HfTiO4 (space group P21212, orthorhombic) (shear strain of +3% between the [100] and [010] directions) was studied in DFT-PBEsol, where its static permittivity equals 59.3. Measurements on unstrained HfTiO4 (phase not stated) find a static permittivity of 34.6 (ceramic, furnace-cooled (low) form). HfO2 (space group P42/nmc) was studied in DFT (LDA), where its static permittivity equals 45.4. Experimentally, HfO2 (phase not stated) has a static permittivity of 25 (bulk value). Within DFT-r2SCAN, B2TeO6 (space group P21/c, monoclinic) is found to have a static permittivity of 6.3. Within DFT-r2SCAN, Li2MgO2 (space group P-3m1) is found to have a static permittivity of 8.7. Within DFT-r2SCAN, CsXeF7 (space group P213, cubic) is found to have a static permittivity of 6.6. Within DFT-PBE, MgCdSSe (space group P3m1, trigonal) (biaxial ε∥ = -0.8%, (10-10) plane) is found to have a static permittivity of 8.7. Within r²SCAN+rVV10, double perovskite Ba2YSbO6 (space group Fm-3m) is found to have a static permittivity of 20.6. In experiments on it, the static permittivity is 25 (cubic). Al2AsSb (space group Pmn21, orthorhombic) (uniaxially strained by -4.5% along [010], zero transverse strain) was studied in DFT-PBEsol (remark: doubtful), where its static permittivity equals 12.5. Ca2SiO4 (space group Pna21) was studied in DFT-r2SCAN, where its static permittivity equals 10.9. zinc-blende ZnS (space group F-43m, cubic) (biaxial ε∥ = +1.6%, (001) plane) was studied in DFT-PBEsol, where its static permittivity equals 9.2. Measurements on unstrained ZnS (F-43m) find a static permittivity of 8.9 (300 K, oscillator fit to infrared reflectivity). HfClF3 (space group P21/m) was studied in r²SCAN+rVV10, where its static permittivity equals 6.6. Within DFT-PBEsol, GaAlAs2 (space group P3m1, trigonal) (keeping the GaAlP2 lattice) (remark: doubtful) is found to have a static permittivity of 11.9.